BeAl2O4 (Pnma, 28 atoms per cell, diffraction) | experimental | volume of the conventional unit cell 228.5 Å³
Sr2Ge (Pnma, Z = 4, diffraction) | experimental | volume of the conventional unit cell 404 Å³
LaCoIn5 (P4/mmm, Z = 1) | experimental | volume of the conventional unit cell 163.9 Å³
YbFBr (PbFCl type, P4/nmm, 6 atoms per cell) | experimental | volume of the conventional unit cell 119.7 Å³
CePdP (Ni2In type, P63/mmc, 6 atoms per cell) | experimental | volume of the conventional unit cell 121.9 Å³
Ga2Ho3 (Ga2Gd3 type, I4/mcm, 80 atoms per cell) | experimental | volume of the conventional unit cell 1940 Å³
La2S3 (Pnma, Z = 4, diffraction) | experimental | volume of the conventional unit cell 515.6 Å³
C5H2ClN2S2 (P21/c, 48 atoms per cell, 293 K, diffraction) | experimental | volume of the conventional unit cell 692.7 Å³
Tm(OH)3 (P63/m, Z = 2) | experimental | volume of the conventional unit cell 117.8 Å³
C15H13Cl4N3Zn (Imm2, Z = 2, 293 K, diffraction) | experimental | volume of the conventional unit cell 902.8 Å³
Na2MgPO4F (Pbcn, Z = 8, diffraction) | experimental | volume of the conventional unit cell 847.9 Å³
YCo5 (CaCu5 type, P6/mmm, 6 atoms per cell) | experimental | volume of the conventional unit cell 83.61 Å³
Na2SnF6 (trirutile, P42/mnm, 18 atoms per cell) | experimental | volume of the conventional unit cell 258.5 Å³
LiH8C4ClO2 (P212121, Z = 4, 120 K, diffraction) | experimental | volume of the conventional unit cell 629.5 Å³
PrTl (B2, Pm-3m, Z = 1) | experimental | volume of the conventional unit cell 59.09 Å³
Ce6S4BrN3 (Pnma, Z = 4, diffraction) | experimental | volume of the conventional unit cell 1290 Å³
CoSe (NiAs type, P63/mmc, Z = 2) | experimental | volume of the conventional unit cell 60.06 Å³
Si (Fd-3m, 8 atoms per cell, 298 K, rounded to two digits) | experimental | volume of the conventional unit cell 157.5 Å³
C10H10Cl4N2O2U (P-1, 29 atoms per cell, 298 K, diffraction) | experimental | volume of the conventional unit cell 381.6 Å³
ScIr3Si7 (R-3c, hexagonal axes, 66 atoms per cell, X-ray diffraction) | experimental | volume of the conventional unit cell 970.1 Å³
MgCO3 (magnesite, R-3c, hexagonal axes, Z = 6) | experimental | volume of the conventional unit cell 282.8 Å³
C10H8Cl2CuN2 (P-1, 46 atoms per cell, 120 K, diffraction) | experimental | volume of the conventional unit cell 508.9 Å³
C11H11NO5Sr (P31, 87 atoms per cell, 243 K, diffraction) | experimental | volume of the conventional unit cell 958.6 Å³
BaC2 (I4/mmm, 6 atoms per cell, powder, diffraction) | experimental | volume of the conventional unit cell 137.6 Å³